{"formula": "CaScAl2", "sg": "P4/mmm", "xc": "r2SCAN", "absorption cross section per particle volume (C_abs/V) for a small sphere immersed in water, 400 to 700 nm [μm²/μm³]": 14, "absorption cross section per particle volume (C_abs/V) for a small sphere immersed in water, 700 to 1350 nm [μm²/μm³]": 5.0}
{"formula": "CsTlRuBr6", "sg": "P42/mmc", "xc": "PBEsol", "V/N [Å^3/atom]": 30.0}
{"formula": "SrYON", "sg": "Pbcm", "xc": "r²SCAN shifted to the HSE06 gap", "static index of refraction (electronic only)": 2.12, "high-frequency relative permittivity": 4.50, "n(589 nm)": 2.25, "long-wavelength birefringence": 0.045, "birefringence Δn at 589 nm": 0.115, "direct-transition absorption onset at α = 1 × 10⁴ cm⁻¹ [eV]": 2.48}
{"formula": "Y8GeTe3S3", "sg": "R-3m, rhombohedral", "xc": "r²SCAN+rVV10", "real part of the dielectric constant at a wavelength of 633 nm": 1.5, "ε2 at 633 nm": 10}
{"formula": "NdCo3Ga2", "sg": "P6/mmm, hexagonal", "xc": "r2SCAN", "nearest-neighbour spacing d(Co–Co) [Å]": 2.45, "NN Co–Ga separation [Å]": 2.47, "NN Nd–Co separation [Å]": 2.83}
{"formula": "SnBiSbTe4", "sg": "P2/m, monoclinic", "xc": "r²SCAN+rVV10", "mean spacing of neighbouring layers [Å]": 14.08}
{"formula": "Ni50W30B20 glass", "xc": "r2SCAN", "remark": "a learned potential made the glass", "harmonic heat capacity at 500 K [J g⁻¹ K⁻¹]": 0.272, "harmonic heat capacity at 600 K [J g⁻¹ K⁻¹]": 0.277}
{"formula": "1T-titanium(IV) sulfide", "xc": "r²SCAN+D3(BJ)", "bulk elastic modulus [GPa]": 44, "measured": "bulk modulus = 45.9 GPa"}
{"formula": "In17GaMo3O36", "sg": "P1, triclinic", "xc": "HSE06", "calculated band gap including spin-orbit coupling [eV]": 3.68, "crystal density [g/cc]": 6.91, "formation energy with respect to competing phases [meV/atom]": 45}
{"formula": "Si0.82Al0.11B0.07O1.637N0.182 glass", "xc": "r2SCAN", "remark": "a learned potential made the glass", "εs": 4.553}
{"formula": "CaPbMnCl6", "sg": "P-31c, trigonal", "case": "for T = 300 K", "xc": "r²SCAN+U+rVV10", "median MFP of heat-carrying phonons [nm]": 9.7, "median group velocity vg of the heat carriers [km/s]": 1.6, "median phonon lifetime (heat-carrying modes) [ps]": 5.8}
{"formula": "Mg5Rh3", "sg": "Cmmm, orthorhombic", "xc": "r2SCAN", "Rh-4d N(EF) per eV per Rh atom": 0.21}
{"formula": "FePd5", "sg": "R32, rhombohedral", "xc": "EAM (force field)", "bulk elastic modulus [GPa]": 194}
{"formula": "BaFCl", "sg": "P4/nmm", "xc": "PET-OMAD-S+D3(BJ) (machine-learned potential)", "V/N [Å^3/atom]": 21.9, "measured": "volume = 23.25 Å³/atom (diffraction)"}
{"formula": "Ti5Ga6", "sg": "Immm, orthorhombic", "xc": "r2SCAN", "magnetization M [Bohr magnetons per atom]": 0.00}
{"formula": "RbCaSb", "sg": "P4/nmm, tetragonal", "xc": "r²SCAN+rVV10", "inverse volume compressibility [GPa]": 20.5}
{"formula": "AsSe6IF6", "sg": "P2/c, monoclinic", "xc": "HSE06", "calculated smallest valence-to-conduction band separation at the same k-point [eV]": 2.37, "calculated band gap including spin-orbit coupling [eV]": 2.29, "calculated lowest direct bandgap including spin-orbit interaction [eV]": 2.36}
{"formula": "SrRuO4", "sg": "I41/a, tetragonal", "xc": "GW (G0W0@r²SCAN)", "calculated energy gap [eV]": 2.37}
{"formula": "Nb2PdGa3", "sg": "P63/mmc, hexagonal", "xc": "r2SCAN", "avg. Im ε_inter for λ from 800 to 2500 nm": 41}
{"formula": "low-temperature phase MnBi", "sg": "P63/mmc", "xc": "r2SCAN", "Vzz(Mn) [×10²¹ V/m²]": -1.84, "electric field gradient asymmetry η at the manganese nucleus": 0.00, "Mn quadrupolar coupling magnitude [MHz]": 14.7, "highest-frequency Mn NQR line [MHz]": 4.40, "Vzz(Bi) [×10²¹ V/m²]": 4.43, "electric field gradient asymmetry η at the bismuth nucleus": 0.00}
{"formula": "Zr6CrAs2", "sg": "P-62m, hexagonal", "xc": "r2SCAN", "elastic stiffness constant C11 [GPa]": 196, "elastic stiffness constant C12 [GPa]": 83.2, "elastic stiffness constant C13 [GPa]": 71.9, "elastic stiffness constant C33 [GPa]": 143, "elastic stiffness constant C44 [GPa]": 77.6}
{"formula": "Gd2HgPb3", "sg": "Cmmm, orthorhombic", "case": "155Gd Mössbauer spectrum", "xc": "r2SCAN", "isomer shift δ at the Gd site referred to a source embedded in SmPd3 [mm/s]": 0.59, "e²qQ for Gd [mm/s]": -1.04, "Vzz(Gd) [×10²¹ V/m²]": -2.37, "electric field gradient asymmetry η at the gadolinium nucleus": 0.78}
{"formula": "NbTiMoS6", "sg": "P3m1, trigonal", "xc": "rVV10", "density of electronic states g(E) within roughly 0.2 eV on either side of the Fermi level [states/eV per atom]": 0.508, "Voigt–Reuss–Hill shear modulus [GPa]": 26.87, "VRH Young's modulus [GPa]": 68.72, "elastic stiffness coefficient c11 [GPa]": 171.8, "elastic stiffness coefficient c12 [GPa]": 58.49, "elastic stiffness coefficient c13 [GPa]": 13.08}
{"formula": "CdSeO4·H2O", "sg": "P21/c", "case": "at 300 K", "xc": "r2SCAN", "κph [W m-1 K-1]": 1.6, "kL (no isotope scattering) [W m-1 K-1]": 1.6, "κL at 100 nm grain size [W m-1 K-1]": 1.3, "lattice thermal diffusivity [mm²/s]": 0.69, "CV [MJ/(m³ K)]": 2.27}
{"formula": "MgB2N2", "sg": "R-3m, rhombohedral", "xc": "r2SCAN", "magnetization M [Bohr magnetons per atom]": 0.00}
{"formula": "(1 1 0)-oriented Cu2BeGeTe4 surface", "sg": "I-4, tetragonal", "case": "CuGeTe2-terminated, with CuBeTe2 beneath, from the bulk band edges", "xc": "r²SCAN+rVV10", "conduction band minimum below the vacuum level [eV]": 4.92}
{"formula": "Y3CS2", "sg": "Immm", "xc": "r2SCAN", "interband imaginary permittivity ε″ at 3 eV": 5.2, "interband imaginary permittivity ε″ at 5 eV": 6.0}
{"formula": "ordered GaSb0.75As0.25", "sg": "P-43m, cubic", "xc": "r²SCAN+rVV10", "remark": "without LO-TO splitting", "highest Γ-point phonon frequency [cm⁻¹]": 236}
{"formula": "AgHfF5", "sg": "Immm, orthorhombic", "xc": "r2SCAN", "formation energy from the elements [eV per atom]": -3.19}
{"formula": "Ti2CrIr2AgAl2", "sg": "P-4m2, tetragonal", "xc": "r2SCAN", "calculated band gap including spin-orbit coupling [eV]": 0.00}
{"formula": "K2ZrGeS5", "sg": "Cmc21", "xc": "r²SCAN+rVV10 shifted to the HSE06 gap", "refractive index along the a axis at 589 nm": 2.44, "n (E ∥ b, λ = 589 nm)": 2.42, "refractive index n in the crystallographic c direction at λ = 589 nm": 2.32}
{"formula": "Y2CoRuZn", "sg": "Imm2, orthorhombic", "xc": "r2SCAN", "Zn 3d orbital occupancy per atom": 9.9, "centroid of the occupied Zn 3d PDOS (EF = 0) [eV]": -7.25}